Simulation summary

1. AgCu (P4/mmm, No. 123): PBEsol (remark: without LO-TO splitting) ω_max(Γ) 211 cm-1
2. 3R-TaS2, -1% uniaxial strain along [0001]: HSE06+D3(BJ) (remark: without LO-TO splitting) ω_max(Γ) 425 cm-1; vs experiment: unstrained TaS2 (2H, P63/mmc): highest zone-centre phonon 404 cm⁻¹ (single crystal, 300 K, Raman spectroscopy)
3. Y5Ti3N8 (R-3m, No. 166): PET-MAD-S 1.6 (machine-learned potential) (remark: without LO-TO splitting) ω_max(Γ) 642 cm-1
4. NbSnS2Se2 (P-3m1, No. 164), -1.2% biaxial strain in the (0001) plane: rVV10 (remark: without LO-TO splitting) ω_max(Γ) 344 cm-1
5. FeIrNiAl (Pmmm): PBEsol (remark: without LO-TO splitting) ω_max(Γ) 350 cm-1
6. ZrTaWMo (Pm, No. 6): PBEsol (remark: without LO-TO splitting) ω_max(Γ) 218 cm-1
7. Pt3PdSi2 (C222, No. 21): HSE06 (remark: without LO-TO splitting) ω_max(Γ) 385 cm-1
8. Au9Li2Cu (Cmmm): SevenNet-l3i5 (machine-learned potential) (remark: without LO-TO splitting) ω_max(Γ) 419 cm-1
9. YZn3InO6 (R3m, No. 160): PBEsol (remark: without LO-TO splitting) ω_max(Γ) 696 cm-1
10. Ta5VPt2 (P-4m2): MACE-MPA-0 (machine-learned potential) (remark: without LO-TO splitting) ω_max(Γ) 178 cm-1
11. ScZrAl (I4mm): r²SCAN (remark: without LO-TO splitting) ω_max(Γ) 289 cm-1
12. wurtzite BP, -2.4% uniaxial strain along [0001]: r²SCAN (remark: without LO-TO splitting) ω_max(Γ) 844 cm-1; vs experiment: unstrained BP (zinc blende, F-43m): highest zone-centre phonon 794 cm⁻¹ (300 K, Raman scattering)
13. Ag2HgGeS2Te2 (C2, No. 5), -3% uniaxial strain along [010]: PBEsol (remark: without LO-TO splitting) ω_max(Γ) 348 cm-1
14. AgCuZnSiSe4 (I-4, No. 82): r²SCAN (remark: without LO-TO splitting) ω_max(Γ) 399 cm-1
15. IrRhNi2Al4 (R-3m, No. 166): PBEsol (remark: without LO-TO splitting) ω_max(Γ) 342 cm-1
16. AgSn4Sb5 (I4/mmm): PET-OMat-S (machine-learned potential) (remark: without LO-TO splitting) ω_max(Γ) 141 cm-1
17. Fe2CoPd9 (P4/mmm, No. 123): PET-OMat-S (machine-learned potential) (remark: without LO-TO splitting) ω_max(Γ) 208 cm-1
18. C10H8Cl2MnN2 (Pban, No. 50): r²SCAN+rVV10 (remark: without LO-TO splitting) ω_max(Γ) 3175 cm-1
19. VIr2Zn (P4/mmm, No. 123), -2% biaxial strain in the (001) plane: HSE06 (remark: without LO-TO splitting) ω_max(Γ) 313 cm-1
20. K2GeBr4 (C2/m, No. 12): rev-vdW-DF2 (remark: without LO-TO splitting) ω_max(Γ) 153 cm-1
21. Sr2IrO3 (Immm), on the lattice of Ba2IrO3: r²SCAN (remark: without LO-TO splitting) ω_max(Γ) 695 cm-1
22. NaY2AgSe4 (P2/m, No. 10): SevenNet-l3i5 (machine-learned potential) (remark: without LO-TO splitting) ω_max(Γ) 208 cm-1
23. SrO (P6_3/mmc, No. 194): r²SCAN (remark: without LO-TO splitting) ω_max(Γ) 478 cm-1; vs experiment: SrO (Fm-3m): highest zone-centre phonon 227 cm⁻¹ (infrared dielectric response)
24. YRhC2 (Amm2), +2% uniaxial strain along [010]: PBEsol (remark: without LO-TO splitting) ω_max(Γ) 1383 cm-1
25. CsC2AsH6Se2 (C2/c): r²SCAN (remark: without LO-TO splitting) ω_max(Γ) 3132 cm-1
26. gamma-TiAl (P4/mmm, No. 123): PET-OMAD-S (machine-learned potential) (remark: without LO-TO splitting) ω_max(Γ) 304 cm-1
27. MgTiCuZn (F-43m, No. 216), +2% biaxial strain in the (110) plane: r²SCAN (remark: without LO-TO splitting) ω_max(Γ) 293 cm-1
28. Ba2Bi2O5 (P2_1/c, No. 14): PBEsol (remark: without LO-TO splitting) ω_max(Γ) 576 cm-1
29. Ti4NbWAl6 (C2/m, No. 12): PBEsol (remark: without LO-TO splitting) ω_max(Γ) 346 cm-1
30. CdZn2Te3 (Cc, No. 9): PBEsol (remark: without LO-TO splitting) ω_max(Γ) 183 cm-1
31. CsCdTlF4 (I4mm, No. 107), on the lattice of CsMgTlF4: PET-MAD-S 1.6 (machine-learned potential) (remark: without LO-TO splitting) ω_max(Γ) 637 cm-1
32. SrZnO2 (P3_121, No. 152): MACE-MPA-0 (machine-learned potential) (remark: without LO-TO splitting) ω_max(Γ) 563 cm-1